First-principles data

## UPa3Cs4S12 [Im-3m]
r2SCAN+rVV10 results
electrons per atom (filled shells, Cs 5p): 6.0
band centre from the valence band top (filled shells, Cs 5p): -7.26 eV
electrons per atom (filled shells, Pa 6d): 2.8
electrons per atom (filled shells, Pa 5f): 1.7
band centre from the valence band top (filled shells, Pa 5f): -1.55 eV
electrons per atom (filled shells, U 6d): 2.7

## FePd2Cu [P4/mmm]
PBEsol results
density of states within about 0.2 eV of the Fermi level: 0.674 states/eV per atom
mean Fermi velocity: 4.460 10⁵ m/s
spin polarisation near the Fermi level: -50.86 %
largest spin moment on one atom: 3.007 μB

## Sn2Ni9W [P4/mmm]
r2SCAN results
interband ε2 (0.5 eV): 43
interband ε2 (0.75 eV): 60
interband ε2 (1 eV): 63
interband ε2 (1.25 eV): 57
interband ε2 (1.5 eV): 44
interband ε2 (2 eV): 23

## Sr2N2S [C2/c]
r2SCAN results
electrons per atom (filled shells, N 2p): 3.8
band centre from the valence band top (filled shells, N 2p): -5.31 eV
electrons per atom (filled shells, S 3p): 5.4
band centre from the valence band top (filled shells, S 3p): -2.75 eV

## Zn4CdSe4S [Imm2]
a hybrid's calculation of manganese's light (HSE06 ΔSCF on r2SCAN+U's structure, scaled to measurement) results
energy of Mn²⁺'s emission: 2.191 eV

## Cu2Y [Imma]
r2SCAN results
elastic constant (C44): 13.6 GPa
elastic constant (C55): 26.7 GPa
elastic constant (C66): 11.6 GPa

## Hf2P2O12S [Cc]
r2SCAN results
electrons per atom (filled shells, Hf 5d): 1.7
band centre from the valence band top (filled shells, Hf 5d): -4.15 eV
electrons per atom (filled shells, P 3p): 1.0
band centre from the valence band top (filled shells, P 3p): -4.98 eV
electrons per atom (filled shells, S 3p): 1.2
band centre from the valence band top (filled shells, S 3p): -7.01 eV

## Li/ZnO(10-10) Schottky junction
r2SCAN results
interface energy: -7.51 J/m²